DFT results

## C8H2Cl2N2O2 (Pnma)
r²SCAN+rVV10 results
energy above hull: 306 meV/atom
cohesive energy: 5.39 eV/atom
density: 1.77 g/cm³

## Ca<sub>2</sub>Si (P6<sub>3</sub>/mmc, No. 194)
r2SCAN meta-GGA results
states at the Fermi level per eV per atom of its element (Ca 3d): 0.065
states at the Fermi level per eV per atom of its element (Si 3p): 0.030

## TiSnO<sub>4</sub> (I-4m2, No. 119)
r2SCAN meta-GGA results
refractive indices for light polarised (across c): 2.219
refractive indices for light polarised (along c): 2.158

## Na<sub>2</sub>HfTe<sub>3</sub> (C2/m, No. 12)
r²SCAN+rVV10 results
shear modulus: 21 GPa
Young's modulus: 51 GPa

## Cs<sub>2</sub>RbInP<sub>2</sub> (Ibam, No. 72), substitutional Ba impurity at the Cs site
DD-RSH-CAM results
transition level above valence band (+1/0): 1.89 eV
transition level below conduction band (+1/0): 0.03 eV

## LuNbO<sub>4</sub> (P2/c, No. 13)
r2SCAN meta-GGA results
mean phonon frequency (Lu): 129 cm-1
mean phonon frequency (Nb): 265 cm-1
mean phonon frequency (O): 449 cm-1

## Pd<sub>2</sub>Se<sub>3</sub> (R-3c, No. 167), neutral Se on the Pd site, 30-atom supercell, Se-rich conditions
HSE06 hybrid DFT results
remark: doubtful: it includes the strain energy of another functional's geometry
defect formation energy: 1.6 eV

## Sc<sub>6</sub>Co<sub>2</sub>Ge (P-62m, No. 189)
r2SCAN meta-GGA results
remark: the magnetic order is undecided
net moment: 0.0 μB per atom

## RuZrNbN<sub>2</sub> (R3m, No. 160), -2% axial strain in the [0001] direction
r2SCAN meta-GGA results
density of states within about 0.2 eV of the Fermi level: 0.582 states/eV per atom
energy relative to the unstrained cell: 5.735 meV/atom
uniaxial stress, positive in tension: -7.076 GPa

## barite-type CaSO<sub>4</sub>
r2SCAN meta-GGA results
volume: 12 Å³ per atom
measured: CaSO4 (Cmcm): volume = 12.76 Å³/atom (diffraction)

## CaHfIrAl (F-43m)
DFT-LDA results
mean electron mass: 0.85 electron masses

## SiO<sub>2</sub>(001) (P4<sub>1</sub>2<sub>1</sub>2)/cubic SrSe(100)
r²SCAN+rVV10 results
shortest distance across: 2.24 Å

## Ni3Zn2Ge (P-3m1)
r2SCAN meta-GGA results
electrons per atom (filled shells, Ni 3d): 9.0
band centre from the Fermi level (filled shells, Ni 3d): -2.04 eV
electrons per atom (filled shells, Zn 3d): 10
band centre from the Fermi level (filled shells, Zn 3d): -7.68 eV
electrons per atom (filled shells, Ge 4s): 1.5
band centre from the Fermi level (filled shells, Ge 4s): -9.98 eV

## NaLi<sub>2</sub>TiCl<sub>6</sub> (P1, No. 1)
r²SCAN+U results
electrons per atom (filled shells, Ti 3d): 2.4
band centre from the valence band top (filled shells, Ti 3d): -2.53 eV
electrons per atom (filled shells, Cl 3p): 5.6
band centre from the valence band top (filled shells, Cl 3p): -2.98 eV

## Y<sub>2</sub>V<sub>2</sub>O<sub>7</sub> (C2/m, No. 12)
r2SCAN meta-GGA results
volume: 14 Å³ per atom

## AlB2-type YSi<sub>2</sub>(10-10)/hexagonal Na<sub>3</sub>As(10-11)
r²SCAN+rVV10 results
shortest distance across: 2.36 Å
interface dipole: 2.53 eV

## rock-salt KCl (Fm-3m, No. 225)
PBE+D3 results
electronic permittivity: 2.34
measured: electronic permittivity = 2.2 (sylvite, above 10^12 Hz)

## Na5V3Cl12 (P-62m)
r2SCAN meta-GGA results
mean field temperature: 101 K
Curie Weiss temperature: 101 K

## Zn<sub>3</sub>Se<sub>2</sub>S (Cc, No. 9), substitutional N impurity at the S site, under the most favorable growth conditions for the defect
r²SCAN with HSE06 band edges results
formation energy with Fermi level at valence band top (charge +1): 3.43 eV
formation energy with Fermi level at valence band top (charge 0): 2.75 eV
formation energy with Fermi level at valence band top (charge -1): 2.83 eV

## YAg<sub>3</sub>Te<sub>3</sub> (R-3, No. 148)
r²SCAN+rVV10 results
highest mode slope: 5.6 cm-1/GPa
highest mode Gruneisen parameter: 1.50
least Gruneisen parameter of modes from 50 cm-1: 1.0
bulk modulus: 43 GPa

## GaCrCl<sub>2</sub>F (P4/mmm, No. 123)
r²SCAN+U results
volume: 20 Å³ per atom

## Pd<sub>2</sub>AgAs (Cmcm, No. 63)
r2SCAN meta-GGA results
absorption of a small sphere in water (400 to 700 nm): 20 μm²/μm³
absorption of a small sphere in water (700 to 1350 nm): 5.6 μm²/μm³

## GeSbTe<sub>3</sub>, two-dimensional structure
r²SCAN+SOC results
work function: 4.9 eV

## Pd3Cu2In (Cmmm)
r2SCAN meta-GGA results
resistivity times mean free path along worst axis: 16.2 ×10⁻¹⁶ Ω m²

## CaRh<sub>4</sub>Ge<sub>2</sub> (P4<sub>2</sub>/mnm, No. 136)
r2SCAN meta-GGA results
permittivity at 633 nm (ε1): 2.4
permittivity at 633 nm (ε2): 27

## Li<sub>4</sub>ReO<sub>5</sub> (I4/m, No. 87)
r2SCAN meta-GGA results
bulk modulus: 88 GPa

## U<sub>4</sub>Ru<sub>7</sub>Ge<sub>6</sub> (Im-3m, No. 229)
r2SCAN meta-GGA results
net moment: 0.4 μB per atom

## TiBO<sub>3</sub> (C2/c, No. 15)
r²SCAN+U results
remark: not an altermagnet
spin polarisation of a current along its best direction: 0.00 %
largest altermagnetic splitting: 0.00 eV
mean altermagnetic splitting: 0.000 eV

## (01-12) Ag3MnS8Sc3 surface (R-3m), AgMnScS3 (out of AgMnScS4) termination above S and, on the other side, S (out of AgMnScS4) termination above S
r2SCAN meta-GGA results
mean tensile surface stress averaged over directions: -0.4 N/m

## D88 Zr<sub>5</sub>Si<sub>3</sub>, dilute Bi impurity
r2SCAN meta-GGA results
remark: it replaces Si
heat of solution at saturation: 0.56 eV
change of volume: 11.8 Å³ per solute atom

## ZnNi<sub>2</sub>AsO<sub>6</sub> (P1, No. 1)
r²SCAN+U results
bulk over shear modulus: 2.53
longitudinal sound speed: 6.89 km/s
transverse sound speed: 3.50 km/s
mean sound speed: 3.93 km/s
Debye temperature: 549 K
minimum lattice thermal conductivity: 1.7 W/(m K)

## EuIrTlH<sub>6</sub> (F-43m, No. 216)
r2SCAN meta-GGA results
energy of formation: -0.4 eV per atom